According to DFT (r2SCAN), Cs3SmF6 (space group C2/m) (remark: 4f levels left out) has a computed VBM–CBM gap of 6.8 eV. At the DFT (PBEsol) level, 2H-CuAlO2 (space group P63/mmc) (+2% biaxial strain in the (11-20) plane) shows a computed VBM–CBM gap of 1.6 eV. At the hybrid DFT (HSE06) level, Sc$_2$Hf$_2$O$_7$ (space group Fd$\bar{3}$m) shows a computed VBM–CBM gap of 3.7 eV. According to sX-LDA, a (010) surface slab of Au$_4$AgSn (about 13 Å thick (on the ordered crystal's own axes)) has a computed VBM–CBM gap of 0.0 eV. According to hybrid DFT (HSE06), Bi$_3$SeBr$_7$ (space group P3m1) has a computed VBM–CBM gap of 2.9 eV. At the DFT (PBEsol) level, GaAl$_2$BP$_4$ (space group R3m) shows a computed VBM–CBM gap of 0.9 eV. At the hybrid DFT (HSE06) level, CsSb$_2$S$_4$ (space group P$\bar{1}$) shows a computed VBM–CBM gap of 1.9 eV. As measured, it has an optical gap of 2.05 eV (at an unstated temperature). At the hybrid DFT (HSE06) level, C$_{28}$H$_{34}$N$_4$ (space group P$\bar{1}$) shows a computed VBM–CBM gap of 3.5 eV. At the hybrid DFT (HSE06) level, Ga2SiS (space group I-42d) shows a computed VBM–CBM gap of 2.1 eV. At the hybrid DFT (HSE06) level, Sr$_3$Ag$_2$Zn$_2$P$_4$ (space group P$\bar{3}$m1) shows a computed VBM–CBM gap of 0.1 eV. According to hybrid DFT (HSE06), NaYSn2Cl8 (space group P2/m) has a computed VBM–CBM gap of 4.0 eV. At the hybrid DFT (HSE06) level, Ti$_2$Cu$_3$ (space group I4/mmm) (-0.5% biaxial strain in the (001) plane) shows a computed VBM–CBM gap of 0.0 eV. At the r2SCAN+rVV10 level, CaMg$_3$Te$_4$ (space group R$\bar{3}$m) shows a computed VBM–CBM gap of 1.4 eV. At the hybrid DFT (HSE06) level, Ba$_3$Mg$_2$As$_4$ (space group C2/m) (at 1.5 GPa) shows a computed VBM–CBM gap of 0.2 eV. According to PBEsol+SOC, SrTiO3 (space group R3c) has a computed VBM–CBM gap of 2.1 eV. In the lab, SrTiO3 (cubic perovskite, Pm-3m) shows a band gap of 3.3 eV (indirect, approximate). At the hybrid DFT (HSE06) level, elpasolite CLLB shows a computed VBM–CBM gap of 5.3 eV. At the DD-RSH-CAM with spin-orbit coupling level, magnesium germanium phosphide (space group I$\bar{4}$2d) shows a computed VBM–CBM gap of 2.2 eV. Measurements on MgGeP2 (sphalerite, F-43m) find a band gap of 2.0 eV. According to HSEsol, a (010)-oriented surface of WInO$_4$ (space group Cmmm) (14.1 Å film) has a computed VBM–CBM gap of 0.0 eV. According to r2SCAN+rVV10, LiNpI$_6$ (space group P$\bar{3}$1m) has a computed VBM–CBM gap of 0.3 eV. At the DFT (r2SCAN) level, Cu$_6$AgZn$_{12}$ (space group R$\bar{3}$) shows a computed VBM–CBM gap of 0.0 eV. According to hybrid DFT (HSE06), a (100)-oriented surface of CaAg$_2$GaS$_4$ (space group I$\bar{4}$2m) (16.9 Å film) has a computed VBM–CBM gap of 0.0 eV. At the hybrid DFT (HSE06) level, HfCoGe$_2$ (space group P4/nmm) shows a computed VBM–CBM gap of 0.0 eV. According to DD-PBE0, CaInSCl (space group R3m) has a computed VBM–CBM gap of 3.4 eV. At the DFT (r2SCAN) level, PtHfIrO6 (space group Pmn21) shows a computed VBM–CBM gap of 0.0 eV.